Calculated properties

zinc-blende aluminum monophosphide in #216, biaxially strained by -1.6% in the (110) plane
functional: LDA
min. optical phonon freq. at Γ (imag. as negative): 453.1 cm^-1

silver chromium diselenide (AgCrSe2) in #227
functional: PBE
density: 6.59 g cm⁻³
signed distance to the hull of all other phases (positive above): 97 meV atom⁻¹
E_coh per atom: 3.26 eV per atom
Fermi-level density of states: 0.09 per eV per atom

rock-salt lithium chloride, at 2.5 GPa
functional: PET-OMAD-S (machine-learned potential)
G_Hill: 26.22 GPa
E_VRH: 65.32 GPa
elastic tensor component C11: 80.77 GPa
elastic tensor component C12: 23.82 GPa
elastic tensor component C44: 24.82 GPa
ν_VRH: 0.246
measured: LiCl (Fm-3m) at ambient pressure: shear modulus = 19.3 GPa, C44 = 24.95 GPa (single crystal, 300 K); LiCl (NaCl structure, Fm-3m) at ambient pressure: Young's modulus = 47.97 GPa (polycrystal, 298 K, Voigt-Reuss-Hill average of single-crystal constants, from single-crystal elastic constants), C11 = 49.43 GPa (single crystal, 298 K, adiabatic, ultrasonic), C12 = 22.8 GPa (single crystal, 298 K, adiabatic, ultrasonic); LiCl (rock salt, Fm-3m) at ambient pressure: Poisson's ratio = 0.217 (300 K, Hill average of measured single-crystal constants, ultrasonic pulse)

TaNbC in #156, (1,1) superlattice
functional: r2SCAN
mean density of states in a window of roughly ±0.4 eV centred on EF: 0.307 states/eV per atom
G_Hill: 132.8 GPa
E_VRH: 339.2 GPa
ω_max(Γ) of the simulation cell: 635.5 cm^-1
Drude ħω_p (rms average over x, y and z): 3.362 eV
intraband plasma energy for polarisation parallel to the basal plane: 3.254 eV

Sc2HfFe6 in I41/amd
functional: r2SCAN
density: 7.68 g cm⁻³
signed distance to the hull of all other phases (positive above): -3 meV atom⁻¹
E_coh per atom: 4.92 eV per atom
Fermi-level density of states: 0.21 per eV per atom

orthorhombic MnNiGe in Pnma
functional: r2SCAN+rVV10
density: 7.94 g cm⁻³
E_coh per atom: 4.48 eV per atom
Fermi-level density of states: 0.41 per eV per atom

isolated zirconium in 2-nm-thick HfO2 atop 1.4-nm-thick SiO2
functional: VASP (PBEsol, Makov-Payne)
BE: 0.000 eV
log10 threshold voltage drift (mV): -0.703
log10 of the gate leakage current density in A/cm²: -3.33
common logarithm of the RTN level in µV: 1.90

CaZn3Mn4O12 in #204
functional: PBE
formation energy per atom: -1.7 eV per atom

PrRhSi in #198
functional: r2SCAN
remark: 4f moments left out
net spin moment: 0.0 Bohr magnetons per atom

LiLuSn2 in Cmcm
functional: r2SCAN
formation energy per atom: -0.3 eV per atom

KCuTiS3 in #62
functional: an independent-particle absorption spectrum (r2SCAN, shifted to HSE06's gap)
high-frequency dielectric constant ε∞ in the independent-particle approximation: 7.99
IPA birefringence Δn(0) in the static limit: 0.652
static refractive index in the independent-particle approximation: 2.83
variation of the optical absorption onset with polarisation: 0.85 eV
calculated absorption onset offset E_onset − Eg: 0.16 eV

α-potassium acid fluoride in #140, at 16 GPa
functional: PBEsol
volume per atom: 10 Å3/atom
measured: KHF2 (I4/mcm) at ambient pressure: volume = 13.68 Å³/atom (diffraction)